formula  symmetry  theory  result  lab value
orthorhombic bismuth selenide  Imm2  r2SCAN+rVV10  net magnetic moment μ 0.00 μB/atom  -
monoclinic B1 Ir4 Mg2 Tm1  P2/m  r2SCAN  calculated density 14.25 g/cm³; energy relative to competing phases 100 meV per atom; DOS at E_F 0.37 per eV per atom  -
cubic perovskite BaVO3  -  PBEsol+DMFT at 600 K  smaller of the magnetic-ion shares of the valence and conduction band edge states in DMFT, taken as 0 when no gap exists or a wide band sets it 0.0 %  -
monoclinic potassium bismuth sulfide  P21/c  r2SCAN+rVV10  calculated density 4.72 g/cm³; crystal binding energy relative to isolated atoms 3.32 eV atom⁻¹  -
rhombohedral Si1 Sn1  R-3m  PET-OMAD-S (machine-learned potential)  frequency of the lowest Γ-point optical mode (negative values denote imaginary frequencies) 34.39 cm-1  -
hexagonal Ba1 Na1 P1  P-62m  r2SCAN+rVV10  volume 28.1 A^3/atom  volume 28.37 Å³/atom (diffraction)
HgGe  R-3m  r2SCAN+rVV10  net magnetic moment μ 0.00 μB/atom  -
hexagonal Al1 In1 O4 Si1  P63  r2SCAN+rVV10  net magnetic moment μ 0.00 μB/atom  -
RbAlF4  P4/mmm  HSE06  computed smallest direct band-gap energy E_g,dir 9.92 eV  -
rhombohedral Ca7 Mg5 O24 Te4  R3  r2SCAN, of the electrons alone, at long wavelengths  refractive index n 1.848; birefringence magnitude 0.025  -
trigonal Al2 H2 Sr1  P-3m1  r2SCAN  calculated density 2.83 g/cm³; energy relative to competing phases 29 meV per atom; crystal binding energy relative to isolated atoms 3.10 eV atom⁻¹; DOS at E_F 0.05 per eV per atom  -
orthorhombic Nb1 O4 Tl3  Imm2  HSE06  computed smallest direct band-gap energy E_g,dir 3.95 eV; calculated density 7.08 g/cm³; energy relative to competing phases -28 meV per atom  -
rhombohedral Li1 Na1 O4 Ta2  R3m  r2SCAN, for one domain at 0 K  absolute c-axis piezoelectric strain coefficient d_33 0.3 pC/N  -
monoclinic O13 Sb6  Cm  r2SCAN  computed E_g 2.15 eV  -
orthorhombic zirconium tetrabromide  Cmmm  r2SCAN+rVV10  volume 31.4 A^3/atom  -
monoclinic Al3 F12 K1 Na2  C2  r2SCAN  net magnetic moment μ 0.00 μB/atom  -